Computed values

crystal, space group, experimental value, method, volume [Å3/atom]
HP-Bi2O3, P31c, Bi2O3 (P-421c): volume 16.91 Å³/atom (diffraction), DFT (r2SCAN), 16.1
Cu₂FeO₂(BO₃) ludwigite, -, -, hybrid DFT (HSE06), 9.8
BaMg₂InSn, "P4/nmm, no. 129", -, DFT (r2SCAN), 29.3
CaLa₂PdIn₃Ge₂, "Amm2, no. 38", -, DFT (r2SCAN), 24.5